Computed values

When tetragonal CuInMg2Se4 in I-42m is calculated with PBEsol, the softest optical mode frequency at q = 0 (negative if unstable) is 60.78 cm^-1.
When TiNbAl4 in F-43m is calculated with HSE06, the softest optical mode frequency at q = 0 (negative if unstable) is 117.0 cm^-1.
When tetragonal Cd2STe2Zn in I-4m2 is calculated with PBEsol, the softest optical mode frequency at q = 0 (negative if unstable) is 41.30 cm^-1, the average lattice thermal conductivity at 300 K is 6.976 W/m-K, the κL perpendicular to c at 300 K is 7.788 W/m-K and the isotropic average of the lattice thermal conductivity tensor at 300 K in the absence of isotopic disorder is 7.157 W/m-K.
We ran PET-OMAD-S (machine-learned potential) on rhombohedral La3Pd8Zr3 in R3 and found that its softest optical mode frequency at q = 0 (negative if unstable) is 26.91 cm^-1.
When monoclinic lead(II) chloride in P2_1/m (+1.5% biaxial strain in the (100) plane) is calculated with AM05, the softest optical mode frequency at q = 0 (negative if unstable) is 36.69 cm^-1.
We ran PET-OMAD-S+D3(BJ) (machine-learned potential) on SO3 in P21/c (+3% biaxial strain in the (010) plane, other dimensions held) and found that its softest optical mode frequency at q = 0 (negative if unstable) is 34.19 cm^-1.
When orthorhombic SZO in Pnma (+2.25% shear strain between [010] and [100]) is calculated with r²SCAN, the softest optical mode frequency at q = 0 (negative if unstable) is 94.46 cm^-1, the mean high-frequency relative permittivity is 4.247 and the long-wavelength index of refraction (isotropic average) is 2.061.
As measured, SnO2 (P42/mnm) at ambient pressure has a thermal conductivity of 0.311 W/(cm K) (ceramic, 315 K, 98 wt% SnO2, bulk density 6.5 g/cm3) and a thermal conductivity of 98 W/(m K) (along c, 300 K). As measured, SnO2 (rutile, P42/mnm) at ambient pressure has a thermal conductivity of 55 W/(m K) (in the basal plane). When rutile SnO2 in P42/mnm (at 5 GPa) is calculated with PBEsol, the softest optical mode frequency at q = 0 (negative if unstable) is 78.80 cm^-1, the average lattice thermal conductivity at 300 K is 38.43 W/m-K, the κL perpendicular to c at 300 K is 32.64 W/m-K, the c-axis lattice thermal conductivity at 300 K is 50.01 W/m-K and the isotropic average of the lattice thermal conductivity tensor at 300 K in the absence of isotopic disorder is 40.40 W/m-K.